Calculated properties

With r2SCAN+rVV10, we obtain for a film of Cu(111) on Ba3V2O8(0001) a shortest nearest-neighbor distance across the interface of 3.11 angstrom and an interface dipole potential step ΔV of 1.45 eV.

With DFT-r2SCAN, we obtain for α-quartz-type GaAsO4 in P3121 a hole effective mass mh* in the (001) plane of 15 mₑ and a c-axis hole effective mass of 9.7 mₑ.

Calculations on a film of La2O2S(01-11) on Ca3WO6(001) with r2SCAN+rVV10 yield a W_sep of 1.23 J/m^2, a shortest nearest-neighbor distance across the interface of 2.26 angstrom and an interface dipole potential step ΔV of 0.730 eV.

Calculations on C interstitial migration in bixbyite In2O3 (net charge +4) with DFT-r2SCAN yield a migration energy (Em) for three-dimensional transport of 1.75 eV.

With DFT-PBEsol, we obtain for In6P4SbAs in Cm, no. 8 a lowest Γ-point phonon frequency excluding acoustic modes (imaginary reported as negative) of 31.59 cm^-1.

With HSE06 with spin–orbit coupling, we obtain for holes in Ag2SnTeS2 in Imm2, no. 44 a Seebeck coefficient (1e+18 cm⁻³ doping, 600 K) of 578 μV K⁻¹, a Seebeck coefficient (1e+19 cm⁻³ doping, 600 K) of 382 μV K⁻¹, a Seebeck coefficient (1e+20 cm⁻³ doping, 600 K) of 203 μV K⁻¹ and a Seebeck coefficient (1e+21 cm⁻³ doping, 600 K) of 82 μV K⁻¹.

With HSE06 with spin–orbit coupling, we obtain for electrons in hexacelsian (BaAl2Si2O8) in P-3, no. 147 a maximum PF/τ at 300 K of 2.9 ×10¹⁰ W/(m K² s), a maximum PF/τ at 600 K of 8.0 ×10¹⁰ W/(m K² s) and a maximum PF/τ at 900 K of 14 ×10¹⁰ W/(m K² s).

With PET-MAD-S 1.6 (machine-learned potential), we obtain for V5AuC2 in Immm, no. 71 a Hill-averaged shear modulus GH of 93.36 GPa, a Young's modulus (Voigt–Reuss–Hill average) of 245.0 GPa, a Hill-averaged Poisson ratio of 0.312, a longitudinal sound velocity vl (polycrystalline) of 6.350 km/s, an isotropic aggregate VS of 3.317 km/s and an elastic-constant Debye temperature TD of 487.5 K.

With DFT-r2SCAN, we obtain for BaAu9In2 in R-3m, no. 166 a barium 5d density of states at the Fermi energy per eV per barium atom of 0.39, a gold 5d density of states at the Fermi energy per eV per gold atom of 0.090, an indium 5s density of states at the Fermi energy per eV per indium atom of 0.16 and an indium 5p density of states at the Fermi energy per eV per indium atom of 0.48.

With DFT-r2SCAN, we obtain for Y2Cu2O2TeSe in P4mm, no. 99 an average ħω_LO of 34 meV.

With r2SCAN+U, we obtain for CuNiV4O12 in C2 a B/G ratio of 2.11, a longitudinal speed of sound of 5.71 km/s, a transverse acoustic velocity of 3.08 km/s, a Debye sound velocity vD of 3.43 km/s, a T_Debye of 434 K and a theoretical minimum κL of 1.2 W/mK.

With DFT-PBEsol, we obtain for Ag3Cu in Pmmn, no. 59 (remark: without LO-TO splitting) a highest-frequency Γ mode without LO–TO splitting of 191 cm^-1.

Calculations on Ca3Ag2Al7 in R-3m, no. 166 with DFT-r2SCAN yield a shear modulus of 46.7 GPa, a Young's modulus of 114 GPa, a Poisson ratio (ν) of 0.23, a density of 3.60 g/cm3, a bulk modulus (K) of 69.3 GPa and an elastic anisotropy index Aᵁ of 0.04.

With r2SCAN with spin–orbit coupling, we obtain for holes in LaAgTeS in R-3m, no. 166 a maximum PF/τ at 300 K of 4.1 ×10¹⁰ W/(m K² s), a maximum PF/τ at 600 K of 11 ×10¹⁰ W/(m K² s) and a maximum PF/τ at 900 K of 22 ×10¹⁰ W/(m K² s).

Calculations on Cu3Au4Al2 in C2/m with DFT-r2SCAN yield a zz component of the Al electric-field-gradient tensor in its principal axis system of 0.63 ×10²¹ V/m², a η of the EFG at Al of 0.43, an abs(CQ) for Al of 2.23 MHz and a highest-frequency Al NQR line of 0.647 MHz.

Calculations on BiAuO3 in Pnma, no. 62 (temperature: 600 K) with r2SCAN+rVV10 yield a heat-carrier mean free path (median) of 15 nm, a median group velocity vg of the heat carriers of 1.9 km/s and a median lifetime of the phonons responsible for heat conduction of 7.2 ps.

With DFT-r2SCAN, we obtain for CdZn2F6 in C2/m, no. 12 a conduction-band effective mass of 0.48 mₑ.

With DFT-HSE06, we obtain for PbCrSn2Cl8 in P-1 a calculated direct band gap of 3.00 eV and a calculated band gap with SOC of 2.77 eV.

Calculations on Sr2P7Br in P21/m, no. 11 with r2SCAN shifted to the HSE06 gap yield a n(0) of 2.66, a high-frequency dielectric constant of 7.09, an optical constant n at 589 nm of 2.92, a long-wavelength refractive-index anisotropy of 0.079, a 589 nm birefringence of 0.140 and a photon energy at which the direct absorption coefficient reaches 1 μm⁻¹ of 2.62 eV.

Calculations on RbBe2RhF8 in R-3m, no. 166 with DFT-r2SCAN yield an in-plane electron effective mass m*ab of 11 mₑ.

With DFT-r2SCAN, we obtain for YMn6Sn4Ge2 in P6/mmm, no. 191 a ΔEf of -0.25 eV atom⁻¹.

Calculations on the Nb2Te3 (010) surface in P21/m, no. 11 (film 8.9 angstroms in thickness) with HISS yield a density of states within about 0.2 eV of the Fermi energy of 0.369 states/eV per atom.

Calculations on Sr2Ag5Ga5 in Pmmm with DFT-r2SCAN yield a real part of the relative permittivity at 633 nm of -8.1 and a dielectric loss factor ε″ at 633 nm wavelength of 16.

Calculations on MgCd3Zn2Se6 in P3m1, no. 156 with DFT-r2SCAN yield a lowest Γ-point phonon frequency excluding acoustic modes (imaginary reported as negative) of 23.88 cm^-1.

Calculations on Fr2TaSCl5 in I4mm, no. 107 with r2SCAN with spin–orbit coupling yield a valence-band spin-splitting energy of 0.00 meV and a spin splitting ΔCB of 0.00 meV.

With r2SCAN+U, we obtain for Li2Ni2PtO6 in C2/m, no. 12 an abs(CQ) for Ni of 13.3 MHz and a highest-frequency Ni NQR line of 6.83 MHz.

Calculations on antifluorite Mg2Ge with DFT-r2SCAN yield a hydrostatic pressure coefficient of the energy gap of -13.9 meV/GPa, a calculated derivative of the band gap with respect to ln V of 0.77 eV, a calculated dE_g^dir/d ln V of -6.05 eV and a bulk modulus (K) of 55.8 GPa. In the lab, it shows a bulk modulus of 54.6 GPa (single crystal, from measured single-crystal elastic constants).

Calculations on the LuInF6 (01-12) surface in R-3, no. 148 with DFT-r2SCAN yield a γ_surf of 0.75 J/m^2.

Calculations on a film of Ru(0001) on BaS(100) with r2SCAN+rVV10 yield a shortest nearest-neighbor distance across the interface of 2.46 angstrom and an interface dipole potential step ΔV of 3.05 eV.

With DFT-PBEsol, we obtain for fluorite-type PtAl2 in Fm-3m, no. 225 (-3.6% axial strain in the [001] direction) an average volume per atom of 16.9 Å3/atom. Experimentally, unstrained PtAl2 (Fm-3m) has a volume of 17.20 Å³/atom (diffraction).

With DFT-PBEsol, we obtain for HfZrO4 in Pc, no. 7 ((001) in-plane biaxial strain of -0.5%) a static relative permittivity of 23.6. In the lab, Hf0.5Zr0.5O2 (alloy, Pca21) shows a static permittivity of 33.66 (at 100 kHz, 12 nm ALD ferroelectric film between TiN electrodes, annealed at 500 °C, from butterfly-shaped voltage sweep, capacitance-voltage).

With rev-vdW-DF2, we obtain for Sn2GeS6 in R-3 (at 1 GPa) a conduction-band effective mass of 0.36 mₑ.